First-principles data

Task: estimate the r2SCAN result for Pt2AlSi (space group P2_1/m).
Answer: states at the Fermi level 0.30 per eV per atom

Q: What does r2SCAN give for SrNiRhGe2 (space group P4/nmm)?
A: The energy of formation is -0.66 eV/atom.

Q: What does HISS give for cubic Laves phase ZrCo2?
A: The density of states within about 0.2 eV of the Fermi level is 0.635 states/eV per atom.

Task: estimate the r2SCAN result for MnPd7 (space group Cmmm).
Answer: resistivity times mean free path along worst axis 12.2 ×10⁻¹⁶ Ω m² and spin polarisation of current 44 %

Task: estimate the MACE-MPA-0 (machine-learned potential) result for CsInBiH (space group P3m1).
Answer: elastic constant C44 13.52 GPa, Poisson's ratio (Hill average) 0.287, longitudinal speed of sound in a polycrystal 2.534 km/s, transverse speed of sound in a polycrystal 1.386 km/s and elastic Debye temperature 142.1 K

Task: estimate the r2SCAN result for LaY5Se6 (space group C2/m).
Answer: daylight through a 10 nm film 75 %, width of hyperbolic range 0.00 eV and mean interband ε2 from 800 to 2500 nm 3.9

Task: estimate the r2SCAN result for Y4GeAs2 (space group I-42d).
Answer: electrons per atom (filled shells, Y 4d) 2.1, electrons per atom (filled shells, Ge 4s) 1.3, band centre from the Fermi level (filled shells, Ge 4s) -8.58 eV, electrons per atom (filled shells, Ge 4p) 3.2, band centre from the Fermi level (filled shells, Ge 4p) -2.19 eV and electrons per atom (filled shells, As 4s) 1.5

Q: What does LDA give for MgHfIrIn (space group F-43m) (remark: without LO-TO splitting)?
A: The top optical phonon is 300 cm-1.

Q: What does HSE06 give for Re2SiO6 (space group P-31m)?
A: The calculated least direct gap is 1.05 eV.

Q: What does r2SCAN+U give for Mg7FeSi4O16 (space group P-1) (600 K)?
A: The median free path (heat carriers) is 11 nm, the median speed (heat carriers) is 4.3 km/s and the median lifetime (heat carriers) is 2.4 ps.

Q: What does r2SCAN give for Cs2RbRhF6 (space group Fm-3m)?
A: The mean Bader basin volume (Cs) is 35.5 Å³, the mean Bader basin volume (Rb) is 23.0 Å³, the mean Bader basin volume (Rh) is 11.7 Å³ and the mean Bader basin volume (F) is 15.4 Å³.

Task: estimate the r2SCAN result for Ba2ZnGe3 (space group Fmmm).
Answer: states at the Fermi level per eV per atom of its element (Ba 5d) 0.73, states at the Fermi level per eV per atom of its element (Zn 3d) 0.013, states at the Fermi level per eV per atom of its element (Ge 4s) 0.043 and states at the Fermi level per eV per atom of its element (Ge 4p) 0.32

Task: estimate the r2SCAN+rVV10 shifted to the HSE06 gap result for C14H20Cl2N4O4 (space group P-1).
Answer: refractive index at long wavelengths 1.77, electronic permittivity 3.12, refractive index at 589 nm 1.83, birefringence at long wavelengths 0.495, birefringence at 589 nm 0.616 and Abbe number 13

Task: estimate the HSE06 result for PdPtS2 (space group Pmmm).
Answer: calculated least direct gap 1.20 eV, calculated band gap with spin-orbit coupling 0.96 eV and calculated least direct gap with spin-orbit coupling 1.11 eV

Task: estimate the r2SCAN result for Sr2Y2O5 (space group P-1).
Answer: net moment 0.00 μB/atom

Task: estimate the B3PW91 result for GaAl2P3 (space group C222).
Answer: calculated band gap 2.74 eV

Task: estimate the HSE06 + SOC result for electron transport in SnBS3 (space group P2_1/c).
Answer: Seebeck coefficient at 600 K (doping 1e+18 per cm³) -589 μV/K, Seebeck coefficient at 600 K (doping 1e+19 per cm³) -392 μV/K, Seebeck coefficient at 600 K (doping 1e+20 per cm³) -205 μV/K and Seebeck coefficient at 600 K (doping 1e+21 per cm³) -68 μV/K

Task: estimate the r2SCAN result for Ti2Mo2AgCu5 (space group P4mm).
Answer: volume 14.1 Å³/atom

Q: What does r2SCAN give for Ce3CBi (space group Pm-3m)?
A: The interband ε2 (0.5 eV) is 27, the interband ε2 (0.75 eV) is 37, the interband ε2 (1 eV) is 27, the interband ε2 (1.25 eV) is 15, the interband ε2 (1.5 eV) is 10 and the interband ε2 (2 eV) is 8.3.

Task: estimate the r2SCAN+rVV10 result for C14H14CdN4S2 (space group P2_1/c).
Answer: volume 11.4 Å³/atom

Q: What does r2SCAN give for Sr4Ni3PdIn4 (space group Pm) (ε_biax = +2% in the (010) plane)?
A: The lattice constant a is 7.678 Å, the lattice constant b is 4.403 Å, the lattice constant c is 8.547 Å, the density is 6.278 g/cm³, the mean distance to the nearest neighbour is 2.869 Å and the shortest distance from In to its first shell of neighbours is 2.725 Å.

Task: estimate the r2SCAN result for CaSnO3 (space group Imma).
Answer: gap slope with pressure 65.4 meV/GPa, calculated gap slope with log volume -10.9 eV, calculated least direct gap slope with log volume -9.66 eV and hydrostatic bulk modulus 168 GPa
As measured, CaSnO3 (Pnma) has a bulk modulus of 162.6 GPa (single crystal, single-crystal X-ray diffraction under pressure).

Q: What does PBEsol give for Sr2MnO2Cl2 (space group I4/mmm) (+0.8% uniaxial strain along [001])?
A: The calculated band gap is 0.00 eV.

Task: estimate the HSE06 result for a (1 1 1)-oriented surface of β-OsP4 (space group P-1) (P-terminated, with P and Os beneath, from the bulk band edges).
Answer: surface ionization energy 5.62 eV